Calculated properties

BLYP predicts that ordered Hf0.5Zr0.5O2 in Pmmn (+2% uniaxial strain along [010]) has a calculated E_g of 4.09 eV.

HSE06 hybrid DFT gives MgBe2N2 in P-3m1 a calculated E_g of 5.42 eV.

HSE06 hybrid DFT gives Li2CrH4 in I4/mmm a calculated E_g of 2.71 eV.

HSE06@PBE predicts that ordered ZnTe0.5S0.5 in P-4m2 has a calculated E_g of 1.85 eV. As measured, ZnTe0.5S0.5 (alloy) has a band gap of 2.36 eV.

HSE06 hybrid DFT predicts that yttrium oxytelluride (Y2O2Te) in I4/mmm has a calculated E_g of 1.65 eV.

r2SCAN meta-GGA gives vanadium diantimonide (VSb2) in I4/mcm a calculated E_g of 0.00 eV.

HSE06 hybrid DFT gives Ba2GaTaO6 in Cmcm a calculated E_g of 4.51 eV.

revPBE predicts that BaSrZr2O6 in Imm2 (-2% biaxial strain in the (010) plane) has a calculated E_g of 3.66 eV.

GW (G0W0@PBE) predicts that A-lanthanum oxide has a calculated E_g of 5.66 eV. In the lab, La2O3 (P-3m1) shows a band gap of 5.4 eV (single crystal, optical absorption edge).

r2SCAN meta-GGA predicts that Li3Sb in Fm-3m has a calculated E_g of 1.15 eV. When it is measured, the band gap is 1.25 eV (β).

r2SCAN meta-GGA predicts that tantalum pentoxide (Ta2O5) in Cmmm (-3% uniaxial strain along [100]) has a calculated E_g of 2.70 eV. In the lab, unstrained Ta2O5 (phase not stated) shows a band gap of 4.2 eV (300 K).

TASK predicts that Ca2ZnN2 in I4/mmm has a calculated E_g of 1.53 eV. Experiment gives Ca2ZnN2 (I4/mmm) a band gap of 1.6 eV (crystalline Ca2ZnN2, powder).

HSE06 hybrid DFT predicts that HgCd2Cl6 in C2/m has a calculated E_g of 3.92 eV.

HSE06 hybrid DFT predicts that KAgO in Cmme has a calculated E_g of 2.70 eV.

DFT (PBEsol) predicts that ordered Mg0.5Zn0.5Te in P-4m2 (-4.5% biaxial strain in the (001) plane, other dimensions held) has a calculated E_g of 1.83 eV.

r2SCAN meta-GGA predicts that H5O2F in P2_1 has a calculated E_g of 6.66 eV.

PBE0 predicts that Cs2MgHgF6 in Fm-3m has a calculated E_g of 5.82 eV.

r2SCAN meta-GGA gives YSc2N3 in C2/m (+1% biaxial strain in the (001) plane) a calculated E_g of 0.39 eV.

PBE0@PBE predicts that Na2O in Fm-3m has a calculated E_g of 4.18 eV.

HSE06 hybrid DFT predicts that Ba2InOsO6 in Fm-3m has a calculated E_g of 2.41 eV.

DFT (PBE) predicts that AlBF6 in Fm-3m has a calculated E_g of 6.80 eV.

HSE03 gives AlBN2 in R3m a calculated E_g of 3.87 eV.

r2SCAN+rVV10 predicts that Y3Ge3H2 in Cmcm has a calculated E_g of 0.00 eV.

r2SCAN+rVV10 predicts that LiFeSe2 in Pc has a calculated E_g of 0.72 eV.

PBE+D3(BJ) predicts that zinc oxide (ZnO) (+3.6% biaxial strain in the (0001) plane, other dimensions held) has a calculated E_g of 0.91 eV. Experimentally, unstrained ZnO (P63mc) has a band gap of 3.44 eV (0 K, direct).

DFT (PBEsol) predicts that gallium phosphide (GaP) (at 0.5 GPa) has a calculated E_g of 1.45 eV. In experiments on GaP (F-43m), the band gap is 2.25 eV (p-type).

WC predicts that KZnSb in P-6m2 has a calculated E_g of 0.45 eV.

r2SCAN+rVV10 predicts that CaAgSb in Pnma has a calculated E_g of 0.13 eV.

DFT (PBE) gives the (11-20) face of AlNb2 in P6_3/mmc (7.0 Å film) a calculated E_g of 0.00 eV. Experimentally, bulk AlNb2 (P42/mnm) has a band gap of 0 eV (a metal, no gap).

BEEF-vdW predicts that Ba2(O2)F2 in C2/m has a calculated E_g of 3.23 eV.

GW (G0W0@PBE) gives rock-salt SrS in Fm-3m (+3.6% uniaxial strain along [111]) a calculated E_g of 3.85 eV. Measurements on unstrained SrS (Fm-3m) find a band gap of 4.1 eV.

PBE+D3 predicts that cadmium diarsenide (CdAs2) in I4_122 (remark: doubtful: the gap is so narrow that the bands may be crossed or inverted) has a calculated E_g of 0.04 eV. As measured, it has a band gap of 1.0 eV (approximate value, crystalline).